DFT results

[r2SCAN] TiVMoCo (space group No. 216): lattice parameter along the a axis = 5.997 angstrom, calculated density = 7.811 g/cc, avg. NN distance r_NN = 2.597 angstrom
[r2SCAN] Ba2InO3F (space group No. 129), under biaxial strain of -1% in the (001) plane: lattice parameter along the a axis = 4.136 angstrom, lattice constant c = 14.06 angstrom, calculated density = 6.303 g/cc, avg. NN distance r_NN = 2.342 angstrom, minimum first-shell coordination distance d_min of F = 2.711 angstrom, largest F–ligand distance in the first coordination shell = 3.137 angstrom
[r2SCAN] NbSn2 (space group No. 70), external pressure of 3 GPa: lattice parameter along the a axis = 5.633 angstrom, unit-cell edge length b = 9.808 angstrom, lattice constant c = 19.04 angstrom, calculated density = 8.344 g/cc, avg. NN distance r_NN = 2.869 angstrom, minimum first-shell coordination distance d_min of Sn = 2.846 angstrom [experiment: NbSn2 (Fddd): a = 5.626, b = 9.874, c = 19.116 Å (diffraction, on the paper's own axes); NbSn2 (Fddd) at ambient pressure: density 8.08 g/cm³]
[r2SCAN] VSnS4 (space group I-4): lattice parameter along the a axis = 5.568 angstrom, lattice constant c = 10.21 angstrom, calculated density = 3.126 g/cc, avg. NN distance r_NN = 2.221 angstrom
[r2SCAN] ZrGeSb (space group P4/nmm), -1% uniaxial strain along [001]: lattice parameter along the a axis = 3.833 angstrom, lattice constant c = 8.609 angstrom, calculated density = 7.501 g/cc, avg. NN distance r_NN = 2.850 angstrom, minimum first-shell coordination distance d_min of Ge = 2.710 angstrom, largest Ge–ligand distance in the first coordination shell = 2.881 angstrom
[r2SCAN] ScRuSi (space group No. 189): lattice parameter along the a axis = 6.895 angstrom, lattice constant c = 3.354 angstrom, calculated density = 6.281 g/cc, avg. NN distance r_NN = 2.553 angstrom [experiment: a = 6.878, c = 3.375 Å (hexagonal Fe2P-type (ZrNiAl-type), 300 K, powder XRD)]
[HSE06] Ag2HgSiS4 (space group Pmn21): lattice parameter along the a axis = 7.700 angstrom, unit-cell edge length b = 7.072 angstrom, lattice constant c = 6.629 angstrom, calculated density = 5.268 g/cc, avg. NN distance r_NN = 2.285 angstrom, minimum first-shell coordination distance d_min of Si = 2.124 angstrom
[r2SCAN] η2-AlCu, gallium-on-copper substitution (GaCu) (site 2 of 3), dopant: Ga, 6.67%: lattice parameter along the a axis = 11.96 angstrom, unit-cell edge length b = 4.082 angstrom, lattice constant c = 6.908 angstrom, average distance from the dopant site to its 11 nearest neighbors = 2.631 angstrom, ΔV/V (per-atom volumes) = 1.478 %
[r2SCAN] Fr2Zn2Te3 (space group P-1): lattice parameter along the a axis = 4.525 angstrom, unit-cell edge length b = 7.881 angstrom, lattice constant c = 8.586 angstrom
[r2SCAN] LaV2Si2C (space group No. 123): lattice parameter along the a axis = 4.073 angstrom, lattice constant c = 5.587 angstrom
[r2SCAN] ZnB2CrO6 (space group No. 148): lattice parameter along the a axis = 4.608 angstrom, lattice constant c = 14.34 angstrom
[r2SCAN] Ba2Ru3O8 (space group No. 12), under biaxial strain of -2.4% in the (001) plane: lattice parameter along the a axis = 11.56 angstrom, unit-cell edge length b = 6.199 angstrom, lattice constant c = 5.573 angstrom, calculated density = 6.229 g/cc, avg. NN distance r_NN = 2.062 angstrom, minimum first-shell coordination distance d_min of O = 1.941 angstrom
[r2SCAN] LaPdBi2 (space group P4/nmm): lattice parameter along the a axis = 4.698 angstrom, lattice constant c = 10.01 angstrom, calculated density = 9.968 g/cc, avg. NN distance r_NN = 3.061 angstrom, shortest interatomic distance = 2.794 angstrom
[r2SCAN] Ta2Si (space group P-3m1): lattice parameter along the a axis = 3.343 angstrom, lattice constant c = 5.431 angstrom, calculated density = 12.32 g/cc, avg. NN distance r_NN = 2.543 angstrom, minimum first-shell coordination distance d_min of Ta = 2.543 angstrom, largest Ta–ligand distance in the first coordination shell = 2.866 angstrom [experiment: Ta2Si (C16, I4/mcm): density 13.5 g/cm³]
[r2SCAN] La2Cu3GaGe4 (space group No. 115), indium-on-germanium substitution (InGe) (site 1 of 3), 1 out of 16: lattice parameter along the a axis = 4.269 angstrom, lattice constant c = 10.29 angstrom, average distance from the dopant site to its 4 nearest neighbors = 2.598 angstrom, ΔV/V (per-atom volumes) = 0.803 %
[vdW-DF3-opt2] Ba2YCu4O8 (space group Cmmm): lattice parameter along the a axis = 3.884 angstrom, unit-cell edge length b = 27.000 angstrom, lattice constant c = 3.836 angstrom [experiment: a = 3.869 Å (powder XRD, on the paper's own axes)]